PBEsol, harmonic predicts that BaB2C6 [P6/mmm] has an ω_upper/ω_lower for the first phonon band gap (PBEsol, 1 if none) of 1, a zero-point vibrational energy calculated with PBEsol of 137.8 meV atom⁻¹ and a vibrational contribution to the entropy at T = 298 K from DFT-PBEsol of 105.3 J/(mol K). DFT-PBEsol predicts that hexagonal close-packed magnesium (Mg) has an average linear CTE at room temperature of 23.08 ×10⁻⁶ K⁻¹, a Grüneisen constant γ at room temperature of 1.498, a constant-pressure heat capacity (Cp) at room temperature of 24.51 J/(mol K) and an entropy (298.15 K) of 31.59 J/(mol K). When it is measured, the linear thermal expansion coefficient is 25 10⁻⁶/K (hcp, 298 K), the Grüneisen parameter is 1.5, the heat capacity is 25.3 J/(mol K) (273 to 373 K) and the standard entropy is 32.7 J/(mol K) (hcp, 298 K). DFT-PBEsol predicts that half-Heusler ZrCoBi has a lowest ω_opt(Γ) (< 0 if imaginary) of 178.7 1/cm, an average linear CTE at room temperature of 8.462 ×10⁻⁶ K⁻¹, a Grüneisen constant γ at room temperature of 1.677, a constant-pressure heat capacity (Cp) at room temperature of 71.55 J/(mol K) and an entropy (298.15 K) of 100.11 J/(mol K). PET-OMAD-S (machine-learned potential) gives beryllium (Be) [P6_3/mmc] an average linear CTE at room temperature of 12.77 ×10⁻⁶ K⁻¹, a Grüneisen constant γ at room temperature of 1.375, a constant-pressure heat capacity (Cp) at room temperature of 15.92 J/(mol K) and an entropy (298.15 K) of 8.970 J/(mol K). When it is measured, the linear thermal expansion coefficient is 12 10⁻⁶/K (hexagonal), the Grüneisen parameter is 1.2, the heat capacity is 16.4 J/(mol K) (α) and the standard entropy is 9.5 J/(mol K) (298.15 K). a learned potential, harmonic, on a structure that the potential relaxed and DFT didn't gives RbTe4 [P2_1/c] an edge ratio ν_high/ν_low of the lowest-lying vibrational band gap predicted by an ML potential (1 for a gapless spectrum) of 1.09, a MLIP zero-point energy E_ZPE of 15.1 meV atom⁻¹ and a harmonic lattice entropy at 298 K from ML force field phonons of 265.0 J/(mol K). self-consistent phonons (a learned potential corrected by r2SCAN, on DFT's structure as the potential relaxed it when warm) predicts that CaZn2P2 [P-3m1] (temperature: 300) has a SCPH phonon entropy Sph(300 K) from an ML potential with an r²SCAN correction of 149.5 J/(mol K) and a temperature above which the structure is dynamically stable by SCPH with a machine-learning potential corrected to r2SCAN of 0.0 K. DFT-PBEsol predicts that Ga3BP4 [P-43m] has an average linear CTE at room temperature of 4.852 ×10⁻⁶ K⁻¹, a Grüneisen constant γ at room temperature of 0.751, a constant-pressure heat capacity (Cp) at room temperature of 165.04 J/(mol K), an entropy (298.15 K) of 178.40 J/(mol K) and a refractive index difference ne − no of 0.000. DFT (LDA) gives rock-salt PbSe [Fm-3m] an average linear CTE at room temperature of 17.02 ×10⁻⁶ K⁻¹, a Grüneisen constant γ at room temperature of 2.090, a constant-pressure heat capacity (Cp) at room temperature of 50.62 J/(mol K) and an entropy (298.15 K) of 98.30 J/(mol K). Measurements on PbSe (Fm-3m) find a linear thermal expansion coefficient of 19 10⁻⁶/K (298 K), a Grüneisen parameter of 1.65 (NaCl type), a heat capacity of 50.3 J/(mol K) (NaCl type, 300 K) and a standard entropy of 102.5 J/(mol K) (clausthalite, 298.15 K). PET-OMAD-S (machine-learned potential) gives zinc-blende SiGe an average linear CTE at room temperature of 3.825 ×10⁻⁶ K⁻¹, a Grüneisen constant γ at room temperature of 0.518, a constant-pressure heat capacity (Cp) at room temperature of 43.30 J/(mol K) and an entropy (298.15 K) of 51.90 J/(mol K). PET-OMat, anharmonic (SCPH), at 300 K, on a structure that the potential relaxed and DFT didn't predicts that LaRhSeO6 [P312] (temperature: 300) has a V(300 K) from SCPH with an ML potential of 13.31 A^3/atom and a lattice vibrational entropy at room temperature (SCPH, ML force field) of 178.2 J/(mol K). a learned potential, harmonic, at constant volume, on a structure that the potential relaxed and DFT didn't predicts that Cd3SnAs2Te2 [Pmc21] has a MLIP harmonic CV(298 K) of 192.0 J/(mol K). a learned potential, harmonic, at constant volume, on a structure that the potential relaxed and DFT didn't gives Na3GdO3 [Pm-3m] a MLIP harmonic CV(298 K) of 151.2 J/(mol K). a learned potential, harmonic, on a structure that the potential relaxed and DFT didn't gives Na4LiMg2AlF12 [R3] an edge ratio ν_high/ν_low of the lowest-lying vibrational band gap predicted by an ML potential (1 for a gapless spectrum) of 1.03, a MLIP zero-point energy E_ZPE of 55.0 meV atom⁻¹ and a harmonic lattice entropy at 298 K from ML force field phonons of 446 J/(mol K). DFT-PBEsol predicts that potassium chloride (KCl) has an average linear CTE at room temperature of 36.51 ×10⁻⁶ K⁻¹, a Grüneisen constant γ at room temperature of 1.566, a constant-pressure heat capacity (Cp) at room temperature of 51.02 J/(mol K) and an entropy (298.15 K) of 82.34 J/(mol K). As measured, it has a linear thermal expansion coefficient of 37.4 10⁻⁶/K (single crystal), a Grüneisen parameter of 1.49 (NaCl structure, 298 K, thermodynamic), a heat capacity of 51.3 J/(mol K) (298 K) and a standard entropy of 19.7 cal/(mol K) (298 K). PET-OMAD-S (machine-learned potential) gives AlB2-type vanadium diboride (VB2) [P6/mmm] (at 15 GPa) an entropy (298.15 K) of 28.716 J/(mol K). In experiments on VB2 (P6/mmm) at ambient pressure, the standard entropy is 7.2 cal/(mol K) (298 K). PBEsol, harmonic predicts that Ba2NiUO6 [Fm-3m] (element: Ni) has an ω_upper/ω_lower for the first phonon band gap (PBEsol, 1 if none) of 1.15, a zero-point vibrational energy calculated with PBEsol of 49.4 meV atom⁻¹, a vibrational contribution to the entropy at T = 298 K from DFT-PBEsol of 263 J/(mol K), a PBEsol harmonic phonon heat capacity CV at 298 K of 212 J/(mol K), a PBEsol nickel phonon band center of 211 1/cm and a DFT-PBEsol per-axis ⟨u²⟩^(1/2) of Ni at T = 298 K of 0.067 Å. PBEsol, harmonic predicts that LuNi4P2 [P4_2/mnm] has an ω_upper/ω_lower for the first phonon band gap (PBEsol, 1 if none) of 1.08, a zero-point vibrational energy calculated with PBEsol of 41.6 meV atom⁻¹, a vibrational contribution to the entropy at T = 298 K from DFT-PBEsol of 188.3 J/(mol K) and a PBEsol harmonic phonon heat capacity CV at 298 K of 156.8 J/(mol K). DFT-PBEsol gives Ga2BP3 [P3m1] an entropy (298.15 K) of 129.66 J/(mol K). PBEsol, quasi-harmonic to first order, at constant pressure gives zirconium carbosulfide MAX phase (Zr2CS) [P6_3/mmc] an isobaric heat capacity Cp at room temperature (PBEsol) of 82.8 J/(mol K). DFT-PBEsol gives Ga2PSb [P3m1] a lowest ω_opt(Γ) (< 0 if imaginary) of 47.68 1/cm, an average linear CTE at room temperature of 6.275 ×10⁻⁶ K⁻¹, a basal-plane linear expansion coefficient α⊥ at room temperature of 6.329 ×10⁻⁶ K⁻¹, a linear thermal expansion coefficient parallel to the c axis at room temperature of 6.167 ×10⁻⁶ K⁻¹, a Grüneisen constant γ at room temperature of 0.746 and a constant-pressure heat capacity (Cp) at room temperature of 92.80 J/(mol K). DFT-PBEsol gives VAlB [Cmcm] a lowest ω_opt(Γ) (< 0 if imaginary) of 227.4 1/cm, an average linear CTE at room temperature of 7.593 ×10⁻⁶ K⁻¹, a Grüneisen constant γ at room temperature of 1.430, a constant-pressure heat capacity (Cp) at room temperature of 56.61 J/(mol K) and an entropy (298.15 K) of 46.65 J/(mol K). a learned potential, harmonic, at constant volume, on a structure that the potential relaxed and DFT didn't gives CsSrTaO4 [P4/nmm] a MLIP harmonic CV(298 K) of 144.2 J/(mol K). a learned potential, harmonic, on a structure that the potential relaxed and DFT didn't predicts that Ba2LaI2Br5 [P2_1/m] has a harmonic lattice entropy at 298 K from ML force field phonons of 481 J/(mol K). DFT-PBEsol predicts that B2 ScAg [Pm-3m] has an average linear CTE at room temperature of 13.42 ×10⁻⁶ K⁻¹, a Grüneisen constant γ at room temperature of 1.750, a constant-pressure heat capacity (Cp) at room temperature of 50.40 J/(mol K) and an entropy (298.15 K) of 84.06 J/(mol K). PET-OMAD-S (machine-learned potential) gives Ta2NbN3 [P-6m2] a lowest ω_opt(Γ) (< 0 if imaginary) of 116.5 1/cm, an average linear CTE at room temperature of 5.376 ×10⁻⁶ K⁻¹, a basal-plane linear expansion coefficient α⊥ at room temperature of 5.799 ×10⁻⁶ K⁻¹, a linear thermal expansion coefficient parallel to the c axis at room temperature of 4.530 ×10⁻⁶ K⁻¹, a Grüneisen constant γ at room temperature of 1.671 and a constant-pressure heat capacity (Cp) at room temperature of 115.20 J/(mol K). DFT-PBEsol gives barium monosilicide (BaSi) [Cmcm] a lowest ω_opt(Γ) (< 0 if imaginary) of 74.27 1/cm, an average linear CTE at room temperature of 12.17 ×10⁻⁶ K⁻¹, a Grüneisen constant γ at room temperature of 1.004, a constant-pressure heat capacity (Cp) at room temperature of 48.28 J/(mol K) and an entropy (298.15 K) of 77.46 J/(mol K). DFT-PBEsol predicts that B1 lithium bromide (LiBr) has an average linear CTE at room temperature of 43.57 ×10⁻⁶ K⁻¹, a Grüneisen constant γ at room temperature of 1.923, a constant-pressure heat capacity (Cp) at room temperature of 50.64 J/(mol K) and an entropy (298.15 K) of 72.02 J/(mol K). In experiments on LiBr (Fm-3m), the linear thermal expansion coefficient is 49.5 10⁻⁶/K (rocksalt, 293 K), the Grüneisen parameter is 1.88 (NaCl structure, 298 K, thermal expansion data), the heat capacity is 11.69 cal/(mol K) (298 K) and the standard entropy is 74.27 J/(mol K) (298.15 K). DFT (LDA) predicts that LiIrGa2 [Fm-3m] has a lowest ω_opt(Γ) (< 0 if imaginary) of 155.1 1/cm, an average linear CTE at room temperature of 12.22 ×10⁻⁶ K⁻¹, a Grüneisen constant γ at room temperature of 1.920, a constant-pressure heat capacity (Cp) at room temperature of 93.76 J/(mol K) and an entropy (298.15 K) of 130.60 J/(mol K). PET-OMAD-S (machine-learned potential) gives zinc-blende cadmium sulfide (CdS) (at 2 GPa) an average linear CTE at room temperature of 1.217 ×10⁻⁶ K⁻¹, a Grüneisen constant γ at room temperature of 0.159, a constant-pressure heat capacity (Cp) at room temperature of 46.04 J/(mol K) and an entropy (298.15 K) of 72.68 J/(mol K). Experimentally, CdS (P63mc) at ambient pressure has a Grüneisen parameter of 0.61 (298 K), a heat capacity of 47.38 J/(mol K) and a standard entropy of 72.2 J/(mol K) (298.15 K, evaluated table of thermochemical data). Experimentally, CdS (wurtzite, P63mc) at ambient pressure has a linear thermal expansion coefficient of 4 10⁻⁶/K. PET-OMAD-S (machine-learned potential) predicts that bcc tantalum (Ta) (at 8 GPa) has an average linear CTE at room temperature of 7.139 ×10⁻⁶ K⁻¹, a Grüneisen constant γ at room temperature of 1.851, a constant-pressure heat capacity (Cp) at room temperature of 24.51 J/(mol K) and an entropy (298.15 K) of 41.25 J/(mol K). When Ta (Im-3m) at ambient pressure is measured, the linear thermal expansion coefficient is 6.7 10⁻⁶/K (mean up to 100 C) and the Grüneisen parameter is 1.75 (293 K, from expansion). When Ta (bcc, Im-3m) at ambient pressure is measured, the heat capacity is 25.7 J/(mol K) (298 K) and the standard entropy is 41.51 J/(mol K) (298 K). r2SCAN+rVV10, harmonic, at constant volume predicts that strontium triarsenide (SrAs3) [C2/m] has a r²SCAN-calculated harmonic lattice heat capacity Cv at 298 K of 95.2 J/(mol K). PET-OMAD-S (machine-learned potential) gives B4PN3 [Cm] an average linear CTE at room temperature of 3.167 ×10⁻⁶ K⁻¹, a Grüneisen constant γ at room temperature of 1.012, a constant-pressure heat capacity (Cp) at room temperature of 90.64 J/(mol K) and an entropy (298.15 K) of 48.240 J/(mol K).